Computed values

cubic Ce4Li6F19 [I23]
functional: r2SCAN+U
ΔHf: -3.86 eV/atom

orthorhombic ordered Sr0.75Ca0.25O [Cmmm], O 1s XPS peak, reference: IrO2, in space group 136
functional: r2SCAN
BE relative to the VBM: 527.30 eV
BE shift: -2.70 eV
initial-state contribution to the core-level shift: -4.28 eV
final-state part of the XPS binding energy shift: 1.58 eV

tetragonal Ag2ScY3 (101) surface [P4/mmm], 13.6 Å thick film
functional: r2SCAN+SOC
workfunction: 3.41 eV

rhombohedral NpLa3K4Se8 [R-3m]
functional: r2SCAN+rVV10
total magnetic moment per atom: 0.25 μB per atom

trigonal Au2YbLiP2 [P-3m1], constrained to the LiYbCu2P2 lattice
functional: PBEsol
elastic tensor component C33: 198.8 GPa
elastic tensor component C44: 43.30 GPa
Poisson's ratio νH in the Hill approximation: 0.405
longitudinal sound velocity vl (polycrystalline): 4.294 km/s
transverse sound velocity vt of the polycrystalline aggregate: 1.714 km/s
elastic-constant Debye temperature TD: 238.4 K

crystalline MoTa/HfSiO4 stack, interfacial oxygen 2 nm⁻²
functional: r2SCAN with HSE06 band edges
remark: a learned potential made the glass; doubtful
hole barrier height: 4.341 eV

monoclinic Sn2Zr3S8 [C2/m]
functional: r2SCAN + spin-orbit coupling
magnitude of the valence-band spin splitting: 0.00 meV
valence-band spin-splitting constant: 0.00 eV Å
conduction band spin-splitting energy: 0.00 meV
spin-splitting coefficient α for conduction electrons: 0.00 eV Å

KMoO2(AsO4) [Pnma]
functional: r2SCAN
one-dimensional rms displacement of K atoms at 298 K: 0.152 angstrom
one-dimensional rms displacement of Mo atoms at 298 K: 0.078 angstrom
one-dimensional rms displacement of As atoms at 298 K: 0.075 angstrom
one-dimensional rms displacement of O atoms at 298 K: 0.107 angstrom

tetragonal Au2PdCa [P4/mmm]
functional: r2SCAN
average Ca Bader charge: 1.38 e
average Pd Bader charge: -0.30 e
average Au Bader charge: -0.54 e

orthorhombic InFe2La2 [Immm]
functional: r2SCAN
elastic constant C11: 96.4 GPa
elastic constant C12: 52.3 GPa
elastic constant C13: 41.0 GPa
elastic constant C22: 94.0 GPa
elastic constant C23: 30.7 GPa
elastic constant C33: 79.1 GPa

Sc5BeAl4 [P4/mmm]
functional: r2SCAN
principal EFG component Vzz at the Be site: 0.19 ×10²¹ V/m²
EFG asymmetry parameter η at the Be site: 0.00
Be quadrupolar coupling constant CQ (absolute value): 0.240 MHz
frequency of the uppermost Be NQR line: 0.120 MHz

cubic BiBa2SbO6
functional: r2SCAN
energy above the ground-state hull: 7 meV per atom
energy of cohesion: 4.82 eV/atom
ρ_calc: 7.38 g/cm³
formation energy with SOC: -2.172 eV/atom

trigonal HfRbCsBr6 [P-31c]
functional: r2SCAN+rVV10
computed band-gap energy: 3.78 eV

monoclinic Sn2Cd2Sb3P [C2], temperature: 300 K
functional: r2SCAN+rVV10
κ_lat (a axis): 4.3 W m-1 K-1
lattice contribution to the b-axis thermal conductivity: 4.5 W m-1 K-1
lattice thermal conductivity along the c axis: 4.3 W m-1 K-1

orthorhombic Cs6SCl2 [Pnnm]
functional: r2SCAN+rVV10
ΔHf: -1.38 eV/atom

rock-salt KBr [Fm-3m]
functional: BLYP
remark: without LO-TO splitting
ω_max(Γ): 92 1/cm
experiment: KBr (Fm-3m): highest zone-centre phonon = 115 cm⁻¹ (film, far-infrared transmission)

WCrIr2 [I4/mmm]
functional: r2SCAN
ε2 at 0.5 eV excluding the intraband (Drude) term: 76
ε2 at 0.75 eV excluding the intraband (Drude) term: 37
ε2 at 1 eV excluding the intraband (Drude) term: 31
ε2 at 1.25 eV excluding the intraband (Drude) term: 37
ε2 at 1.5 eV excluding the intraband (Drude) term: 36
ε2 at 2 eV excluding the intraband (Drude) term: 31

monoclinic ErSrF5 [C2/c]
functional: r2SCAN
electron effective mass along the b axis: 0.67 mₑ
electron effective mass perpendicular to the bc plane: 0.70 mₑ
electron effective mass along the c axis: 0.84 mₑ

rhombohedral UY3Tl3Te8 [R-3m]
functional: r2SCAN+rVV10
Bader volume averaged over Tl sites: 32.4 Å³
Bader volume averaged over Y sites: 16.5 Å³
Bader volume averaged over U sites: 22.9 Å³
Bader volume averaged over Te sites: 45.7 Å³

tetragonal MgBa2F6 [I4/mmm], [001], [100] shear strain component = +1.5%
functional: HSE06+BSE
exciton binding energy (lowest direct state): 1.312 eV
index of refraction at 589 nm (excitons included): 1.621

monoclinic Zn2CdTe3 [Cc]
functional: r2SCAN + spin-orbit coupling
σ/τ (undoped, 900 K): 0.0011 ×10¹⁸ per Ω m s

rhombohedral SnPb4Se5 [R-3m]
functional: r2SCAN+rVV10
Bader volume averaged over Pb sites: 25.7 Å³
Bader volume averaged over Sn sites: 23.8 Å³
Bader volume averaged over Se sites: 31.8 Å³

monoclinic PuHg2F4 [C2/m]
functional: r2SCAN
mean atomic volume: 25.8 Å³/atom

monoclinic Li4SeO5 (001) surface [C2/c], outermost layer Li, subsurface O and Li, from the bulk band edges
functional: r2SCAN
surface electron affinity: 2.28 eV